Simulation summary

Tl2VBr5Cl in I4mm
functional: DFT-HSE06
calculated min. direct gap: 1.57 eV
calculated Eg (with SOC): 1.52 eV

CrB-type NiB
functional: r2SCAN0
E_f: -0.2 eV per atom
measured: formation enthalpy -46 kJ/mol (quoted from thermochemical reference data)